Calculated properties

Formula  Symmetry  Theory  Polycrystalline shear modulus G [GPa]  Orientation-averaged Young's modulus [GPa]  Effective isotropic Poisson ratio  Single-crystal elastic constant C11 [GPa]  Single-crystal elastic constant C12 [GPa]  Single-crystal elastic constant C13 [GPa]  experiment
diamond cubic Si  -  optB86b-vdW  62.6  153  0.220  154  59.1  59.1  shear modulus 64.1 GPa, Young's modulus 169 GPa (along cantilever length), Poisson's ratio 0.28 (cubic), C11 165.64 GPa (single crystal, 298 K, pure, ultrasonic), C12 64 GPa (cubic, single crystal, 298 K), C13 63.9 GPa (single crystal, literature standard; sample axes, axes 1 and 2 not cube axes)
zinc-blende GaP  F-43m  r²SCAN+D4  58.5  144  0.234  145  63.0  63.0  shear modulus 55.3 GPa (isotropic average of measured elastic constants), Young's modulus 140 GPa, Poisson's ratio 0.31 (single crystal), C11 141.2 GPa (single crystal, 300 K), C12 62.03 GPa
mullite-type BiMn₂O₅  -  r²SCAN+rVV10  76.7  198  0.290  176  114  99.6  -
α-Co  P6₃/mmc, #194  RPBE  95.7  247  0.289  329  157  102  shear modulus 74.82 GPa (polycrystal, 298 K), Young's modulus 211 GPa (modulus in tension), Poisson's ratio 0.31 (hexagonal), C11 307 GPa (hcp), C12 159 GPa (ε, hcp, single crystal), C13 103 GPa (hcp)
K2Cd(CN)4  Fd-3m  RPBE  3.52  9.65  0.371  17.7  9.9  9.9  -
cubic perovskite CsPbCl₃  -  optB86b-vdW  10.6  27.9  0.316  59.7  8.0  8.0  shear modulus 5.67 GPa (cubic perovskite, 323 K, Hill average of single-crystal constants, pulse ultrasonic elastic constants), Poisson's ratio 0.373 (cubic perovskite, 323 K, Hill average of single-crystal constants, pulse ultrasonic elastic constants)
scheelite HfGeO₄  -  r²SCAN+rVV10  106  278  0.310  450  186  148  -
PrAlO3  R-3c  revTPSS  120  299  0.247  357  133  94.9  -
bcc V  -  OFR2  31.4  89.6  0.424  279  157  157  shear modulus 46.7 GPa (A2), Young's modulus 127 GPa, Poisson's ratio 0.361 (bcc, polycrystal), C11 230.9 GPa (bcc, 298 K), C12 118.7 GPa (bcc, single crystal, 298 K)